Simulation summary

CrIr (Cmmm, no. 65); r2SCAN meta-GGA; nearest neighbours (Cr–Cr): 2.39 Å; nearest neighbours (Cr–Ir): 2.61 Å
CaAl2Si2As2 (R-3m, no. 166), temperature: 300; Boltzmann equation in the hybrid HSE06; mean lattice thermal conductivity at 300 K by the Boltzmann equation in HSE06: 17.83 W/(m K); lattice thermal conductivity in HSE06 at 300 K in the worst direction: 12.71 W/(m K); ratio of the lattice thermal conductivity in HSE06 at 300 K in the best direction to that in the worst: 1.6; mean width of the phonons, as a share of their frequency, in HSE06 at 300 K: 0.6 %; share of the lattice thermal conductivity that is tunnelling between modes at 300 K by the Boltzmann equation in HSE06: 0.92 %
MgZrNi2 (010) surface (Amm2, no. 38), slab thickness = 10.1 Å; r2SCAN+rVV10; density of states within about 0.2 eV of the Fermi level: 0.724 states/eV per atom
fibrous red P (P-1), at 600 K; r2SCAN+rVV10; lattice thermal conductivity (a): 2.0 W/(m K); lattice thermal conductivity (b): 5.7 W/(m K); lattice thermal conductivity (c): 1.8 W/(m K)
a-Sb–Se (29 at.% Sb and 71 at.% Se); r2SCAN+rVV10; formation energy: -0.100 eV/atom
Ta3Mn (Immm, no. 71); r2SCAN meta-GGA; calculated band gap: 0.00 eV
hexagonal perovskite Ba5Ta4O15; r2SCAN+rVV10; volume: 14.2 Å³ per atom [measured: volume 14.29 Å³/atom (298 K, diffraction)]
hexagonal lithium peroxide (P6_3/mmc, no. 194); DD-r2SCANH; calculated smallest direct gap: 6.609 eV; median energy of the optical transitions: 15.18 eV [measured: optical gap 3.0 eV (powder, 295 K, UV/Vis diffuse reflectance)]
Rh5AuC4 (P-1, no. 2); r2SCAN meta-GGA; formation energy: 0.08 eV per atom
C10H16Ga2 (P2_1/c, no. 14); r2SCAN with spin–orbit coupling; valence spin splitting: 0.00 meV; valence spin splitting coefficient α: 0.00 eV Å; conduction spin splitting: 0.00 meV; conduction spin splitting coefficient α: 0.00 eV Å
alpha-Al2O3 (R-3c), C on Al's site; PBE0 (remark: the host may rearrange around C_Al(-3)); metastable transition level above valence band (-2/-3): 6.34 eV
LiTi3Nb(PO4)6 (R3, no. 146); r2SCAN meta-GGA; formation energy: -2.73 eV per atom
MgPdAu6 (Fmmm); r2SCAN meta-GGA; field gradient Vzz (Mg): -0.13 ×10²¹ V/m²; field gradient's asymmetry (Mg): 0.85; quadrupole coupling size (Mg): 0.604 MHz; highest NQR line (Mg): 0.164 MHz; field gradient Vzz (Pd): 4.94 ×10²¹ V/m²; field gradient's asymmetry (Pd): 0.40
AuAlTe2 (Ibam, no. 72); r2SCAN+rVV10; vibrational free energy (50 K): 24 meV/atom; vibrational free energy (100 K): 16 meV/atom; vibrational free energy (200 K): -14 meV/atom; vibrational free energy (298 K): -54 meV/atom; vibrational free energy (600 K): -220 meV/atom; vibrational free energy (1000 K): -500 meV/atom
Gd-123 (GdBCO); HSE06 hybrid DFT; calculated band gap: 0.00 eV
U3Si (I4/mcm), +1.6% biaxial strain in the (100) plane; HSE06 hybrid DFT; volume: 19.0 Å³ per atom [measured: unstrained U3Si (I4/mcm): volume 19.77 Å³/atom (diffraction)]
Ag3TiF8 (C222, no. 21); r2SCAN meta-GGA; states at the Fermi level per eV per atom of its element (Ag 4d): 1.06; states at the Fermi level per eV per atom of its element (Ti 3d): 0.067; states at the Fermi level per eV per atom of its element (F 2p): 0.17
CaMg9Al3 (C2/m, no. 12); r2SCAN meta-GGA; bulk modulus: 45 GPa
GaAl3P3Sb (Cm, no. 8); DFT (PBEsol); formation energy: -0.35 eV per atom
HgCdO2 (Pnnm, no. 58); r2SCAN+rVV10; bulk modulus: 76 GPa
TiRuIrAl (F-43m, no. 216); r2SCAN meta-GGA; formation energy: -1.09 eV per atom
Ti3Fe8Sn (R3m, no. 160); r2SCAN meta-GGA; magnetisation: 1.10 T; spin polarisation at Fermi level: -10 %
Pt2Au (P-3m1); r2SCAN meta-GGA; states at Fermi level with spin-orbit coupling: 1.04 per eV per atom
ScZnSn2 (P4/mmm, no. 123); r2SCAN meta-GGA; formation energy: -0.29 eV per atom
Sc4Cr2Si3C3 (C2/c, no. 15); r2SCAN meta-GGA; resistivity times mean free path along worst axis: 77.3 ×10⁻¹⁶ Ω m²
InSnSb (P6_3mc, no. 186); OFR2; formation energy: -0.01 eV per atom
LuNiGa2S5 (P3m1, no. 156), double counting: fixed, bands: pbesol, kelvin: 600; PBEsol+DMFT at 600 K with a fixed double counting, paramagnetic; paramagnet's gap by DMFT: 0.0 eV; mass enhancement by DMFT: 4.18; electronic heat capacity coefficient γ by DMFT, per formula unit: 40.8 mJ/(mol K²); paramagnet's largest lasting local moment along one axis by DMFT: 0.71 μB; largest instantaneous local moment along one axis by DMFT: 1.05 μB
Pt3Cu2Al (Cmmm); r2SCAN meta-GGA; volume: 13.7 Å³ per atom
AlCa on amorphous ZrO2; r2SCAN with HSE06 band edges (remark: a learned potential made the glass; doubtful); hole barrier: 4.343 eV
Ba2Pd3Si5 (Ibam, no. 72); r2SCAN meta-GGA; permittivity at 633 nm (ε1): -3.2; permittivity at 633 nm (ε2): 13
TaSn (001) surface (P2_13, no. 198), slab thickness = 5.4 Å; optB88-vdW; density of states within about 0.2 eV of the Fermi level: 0.759 states/eV per atom
LaAuSb2 (P4/nmm); PBEsol with spin–orbit coupling; plasma energy: 4.0 eV; root mean square Fermi speed: 0.60 ×10⁶ m/s; states of both spins at Fermi level: 0.43 per eV per atom; electron phonon coupling lambda: 0.48; transport electron phonon coupling: 0.63; phonon energy below which half of the transport coupling lies: 11 meV